With DFT (r2SCAN), we obtain for LaCo2GeSi [I4mm] a shear modulus of 70.5 GPa, a Young's modulus of 173 GPa, a Poisson ratio of 0.23, a density of 7.08 g/cm³, a hydrostatic bulk modulus of 106 GPa and a universal anisotropy index of 0.57.

With r2SCAN+SOC, we obtain for the point defect Au(Pt)× (next to 2 Au and 10 Pt) in Pt-Au compound Pt3Au [Pmmm] (Pt-rich limit, 32-atom supercell) (remark: doubtful: it includes the strain energy of another functional's geometry) a defect formation energy of -0.11 eV.

With r2SCAN+rVV10 with HSE06 band edges, we obtain for the point defect V(Se) in 1T-zirconium diselenide [P-3m1] (remark: further charges may be stable) a transition level above valence band (+2/+1) of 0.93 eV, a transition level below conduction band (+2/+1) of 0.03 eV, a transition level above valence band (+1/0) of 0.96 eV and a transition level below conduction band (+1/0) of 0.01 eV.

Calculations on BaInGaF6 [P3m1] with DFT (r2SCAN) yield a static permittivity of 25.8.

Calculations on magnesium tungsten oxide [I41/a] with hybrid DFT (HSE06) (remark: doubtful) yield a hole mass (harmonic mean over directions) of 1.713 m_e.

Calculations on the (1 1 1) surface plane of zinc nitride [Ia-3] (terminated by 3 Zn over 6 Zn, 3 Zn and 6 N) with DFT (r2SCAN) yield a tensile surface stress averaged over directions of 1.2 N/m.

With DFT (r2SCAN), we obtain for MgScAlO4 (magnesium scandium aluminum oxide) [Imma] an energy above hull of 78 meV/atom, a cohesive energy of 6.31 eV/atom and a density of 3.62 g/cm³.

Calculations on KBS2O8 [P4/ncc] (at a temperature of 300 K) with DFT (r2SCAN) yield a frequency below which heat is carried in 100 nm grains (50%) of 69 cm-1 and a frequency below which heat is carried in 100 nm grains (90%) of 577 cm-1.

With DFT (PBE), we obtain for Ba(IO3)2·H2O [C2/c] an energy of formation of -1.04 eV per atom. As measured, it has a formation enthalpy of -1322 kJ/mol for BaH2I2O7 (compiled standard thermodynamic table).

Calculations on Sr2CdPuO6 (strontium cadmium plutonium oxide) [P21/c] with r2SCAN+U yield a calculated least direct gap of 1.29 eV.

With r2SCAN+SOC, we obtain for MgY2B6 (magnesium yttrium boride) [P6/mmm] a volume of 11.4 Å³ per atom.

Calculations on ordered VW0.5Mo0.5 [P4/mmm] with DFT (r2SCAN) yield a colour CIELAB (L*) of 81, a colour CIELAB (a*) of -1, a colour CIELAB (b*) of 1 and a colour CIELAB (C*) of 1.

Calculations on ZrNbSiC [P-6m2] with HISS yield a calculated band gap of 0.00 eV.

With DFT (r2SCAN), we obtain for Y2ScPd9 [P4/mmm] a field gradient Vzz (Y) of 0.00 ×10²¹ V/m², a field gradient Vzz (Sc) of -0.13 ×10²¹ V/m², a field gradient's asymmetry (Sc) of 0.00, a quadrupole coupling size (Sc) of 0.708 MHz and a highest NQR line (Sc) of 0.152 MHz.

Calculations on BiMoN3 (bismuth molybdenum nitride) [Cmcm] ((001) plane strained biaxially by -3%) with PET-OMat-S (machine-learned potential) yield a lowest optical phonon at the zone centre (negative if imaginary) of 66.15 cm⁻¹.

With r2SCAN+U, we obtain for Sr2CeTaO6 (strontium cerium tantalum oxide) [P21/c] a site moments (Ce) of 0.93 μB.

With r2SCAN with HSE06 band edges, we obtain for the point defect V(Sc) in pyrochlore scandium disilicate a unpaired electrons (charge -2) of 1 and a unpaired electrons (charge -3) of 0.00.

With r2SCAN+rVV10, we obtain for RbSrGeCl5 [C2/c] a calculated band gap of 4.20 eV.

With DFT (r2SCAN), we obtain for Ca8Mn3N8 [C2/m] a density of 3.25 g/cm³, an energy above competing phases of 39 meV/atom, a cohesive energy of 4.39 eV/atom and a states at Fermi level of 0.26 per eV per atom.

With r2SCAN with spin–orbit coupling, we obtain for electrons in GaOF [P41212] a Seebeck coefficient at 300 K (doping 1e+18 per cm³) of -366 μV/K, a Seebeck coefficient at 300 K (doping 1e+19 per cm³) of -179 μV/K and a Seebeck coefficient at 300 K (doping 1e+20 per cm³) of -52 μV/K.

With DFT (r2SCAN), we obtain for SrYPt4Si4 (strontium yttrium platinum silicide) [P4mm] an energy of formation of -1.07 eV per atom.

Calculations on BaV2O2F8 [P-1] with r2SCAN+rVV10 yield an elastic constant (C44) of 28.6 GPa, an elastic constant (C55) of 20.2 GPa, an elastic constant (C66) of 31.4 GPa, an elastic constant (C14) of -1.5 GPa, an elastic constant (C15) of -1.7 GPa and an elastic constant (C16) of -13.5 GPa.

Calculations on alpha-LiAlO2 [R-3m] (at 300 K) with DFT (r2SCAN) yield a median free path (heat carriers) of 16 nm, a median speed (heat carriers) of 5.8 km/s and a median lifetime (heat carriers) of 2.8 ps.

With r2SCAN with spin–orbit coupling, we obtain for electrons in K2B6H6 [Fm-3m] a Seebeck coefficient at 900 K (doping 1e+18 per cm³) of -797 μV/K, a Seebeck coefficient at 900 K (doping 1e+19 per cm³) of -598 μV/K, a Seebeck coefficient at 900 K (doping 1e+20 per cm³) of -402 μV/K and a Seebeck coefficient at 900 K (doping 1e+21 per cm³) of -221 μV/K.

With r2SCAN with HSE06 band edges, we obtain for N on O's site in Tl2(IO3)3 [P-1] (site 2i at 0.47 0.62 0.81) (remark: further charges may be stable) a zero phonon line (hole capture at charge -1) of 1.63 eV, a relaxation energy (hole capture at charge -1) of 0.81 eV, a mean phonon energy (hole capture at charge -1) of 55 meV, a classical barrier to nonradiative capture (hole capture at charge -1) of 0.21 eV, an emission peak if radiative (hole capture at charge -1) of 0.82 eV and an emission width at 300 K (hole capture at charge -1) of 0.56 eV.

With DFT (r2SCAN), we obtain for TaPt2 [Cmcm] a resistivity times mean free path along worst axis of 18.7 ×10⁻¹⁶ Ω m².

Calculations on Ca3BN3(110) (P4/mmm) with a CaCO3(10-14) (R-3c) overlayer with r2SCAN+rVV10 yield a work of separation of 0.904 J/m², a shortest distance across of 2.29 Å and an interface dipole of 0.836 eV.

With hybrid DFT (HSE06), we obtain for L12 Ni3Fe [Pm-3m] a lowest optical phonon at the zone centre (negative if imaginary) of 212.9 cm⁻¹.

Calculations on TaNb5 [Cmmm] with DFT (r2SCAN) yield an elastic constant (C11) of 223 GPa, an elastic constant (C12) of 176 GPa, an elastic constant (C13) of 138 GPa, an elastic constant (C22) of 217 GPa, an elastic constant (C23) of 145 GPa and an elastic constant (C33) of 257 GPa.

Calculations on the (1 0 0) surface plane of CdZnGe2P4 [I-4] (terminated by 2 P over CdZnGe2, from the bulk band edges) with hybrid DFT (HSE06) yield a surface electron affinity of 3.72 eV.

Calculations on Zr2TiN3 (zirconium titanium nitride) [I4/mmm] with DFT (r2SCAN) yield an electrons per atom (filled shells, Zr 4d) of 2.4, a band centre from the Fermi level (filled shells, Zr 4d) of -4.60 eV, an electrons per atom (filled shells, Ti 3d) of 2.5, a band centre from the Fermi level (filled shells, Ti 3d) of -3.23 eV, an electrons per atom (filled shells, N 2p) of 4.2 and a band centre from the Fermi level (filled shells, N 2p) of -5.32 eV.

Calculations on Na3Np2MoN6 (sodium neptunium molybdenum nitride) [C2/m] with hybrid DFT (HSE06) yield a calculated band gap of 0.17 eV.